{"formula": "2H-YCuO₂", "case": "+1% biaxial strain parallel to (0001)", "xc": "r2SCAN", "unit-cell edge length a [angstrom]": 3.568, "c-axis length [angstrom]": 11.26, "theoretical density [g/cm^3]": 4.935, "average nearest-neighbour interatomic distance [angstrom]": 1.928, "distance from oxygen to the closest atom in its first coordination shell [angstrom]": 1.807, "distance from oxygen to the furthest atom in its first coordination sphere [angstrom]": 1.807, "experiment": "unstrained YCuO2 (P63/mmc): a = 3.522, c = 11.42 Å (powder)"}
{"formula": "Mn(OH)Br", "sg": "C2/m", "xc": "r²SCAN+U+rVV10", "DOS effective mass m*_DOS (holes) [mₑ]": 12, "effective DOS Nv (T = 300 K) [cm^-3]": 1e+21, "E(VB) − E(VB−1) in the spin channel of the valence-band maximum [eV]": 0.01}
{"formula": "Sn₃Pb₃Se₅Te", "sg": "P3m1", "xc": "r2SCAN", "volume per atom [Å3/atom]": 29.2}
{"formula": "ZrCoGe", "sg": "Pnma", "xc": "r²SCAN+DMFT at 600 K with a fixed double counting, paramagnetic, from the conductivity under 0.5 eV", "DMFT plasma frequency from the optical conductivity below 0.5 eV [eV]": 3.16}